DFT results

[r²SCAN] Y₄COS₂ (P2/m, no. 10): orbital-resolved DOS at E_F for Y 4d (eV⁻¹ per Y atom) = 0.53, orbital-resolved DOS at E_F for C 2p (eV⁻¹ per C atom) = 0.090, orbital-resolved DOS at E_F for O 2p (eV⁻¹ per O atom) = 0.058, orbital-resolved DOS at E_F for S 3p (eV⁻¹ per S atom) = 0.067
[r²SCAN] Sr₂PtCuIn₄ (Amm2, no. 38): cell volume per atom = 24.6 Å³ per atom
[r²SCAN] copper niobate (CuNb₂O₆) (C2, no. 5): net spin moment = 0.11 μB per atom
[r²SCAN+rVV10] ordered ZrTe₀.₅Se₁.₅ (Cc, no. 9): energy above hull (E_hull) = 17 meV/atom, E_coh = 5.19 eV per atom, calculated density = 5.40 g cm⁻³, SOC-corrected formation energy = -1.423 eV per atom
[HSE06] BaCaIrAgN (Imma) (remark: without LO-TO splitting): highest optical phonon frequency at Γ = 828 cm^-1
[r²SCAN+rVV10] Ag₃Cl₃F (Cmcm, no. 63): V_zz at the F nucleus = 12.3 ×10²¹ V/m², η_Q(F) = 0.53
[r²SCAN] ZrTi₂Te (Cmcm, no. 63): 44 component of the elastic stiffness tensor in Voigt notation = 25.6 GPa, 55 component of the elastic stiffness tensor in Voigt notation = 106 GPa, 66 component of the elastic stiffness tensor in Voigt notation = 32.1 GPa
[r²SCAN+rVV10] cubic NbN(100)/cubic LaSn₃(100) junction: work per unit area to separate the interface into two free surfaces = 1.34 J m⁻², d_min (film–substrate) = 2.60 Å, CPD = -0.144 eV
[SevenNet-0 (machine-learned potential)] TiMoAuAl (Pmmm): cell volume per atom = 15.8 Å³ per atom
[r²SCAN] RuCo₂Ni₂Al₅ (P4mm, no. 99): DOS near E_F (about ±0.2 eV) = 0.370 states/eV per atom, spin polarization near E_F = 24.47 %, max. atomic spin moment m_s = 0.668 Bohr magnetons
[GGA-PBEsol] monoclinic AgCNS (remark: without LO-TO splitting): highest optical phonon frequency at Γ = 2139 cm^-1; vs measured: highest zone-centre phonon 2150 cm⁻¹ (powder, Raman)
[r²SCAN] Mg₂ZrAu₃ (P4/mmm, no. 123): average atomic basin volume of magnesium from Bader analysis = 5.7 Å³, average atomic basin volume of zirconium from Bader analysis = 14.6 Å³, average atomic basin volume of gold from Bader analysis = 27.9 Å³
[SOGGA] Sc3Cu6Ga5 (C2/m), neutral Ga vacancy (5-fold site), 28-atom cell, from the pure elements (remark: doubtful: it includes the strain energy of another functional's geometry): energy of formation = 2.21 eV
[r²SCAN] LaRh₃Ge₂ (P6/mmm, no. 191): density of states at the Fermi energy = 0.25 per eV per atom
[r²SCAN with HSE06 band edges] TaRu on Si(110) (remark: this method failed its lab check): electron injection barrier = 0.53 eV, hole injection barrier = 0.59 eV
[r²SCAN] TaP₃ (Imm2, no. 44): unscreened Drude ħω_p = 1.65 eV, lowest unscreened intraband plasma energy over electric-field directions = 1.09 eV, absorptance averaged over the solar spectrum in the opaque limit = 55 %, light transmittance τ_v of a 10 nm layer = 32 %, width of the hyperbolic frequency range = 0.00 eV, mean interband ε″ (800–2500 nm) = 14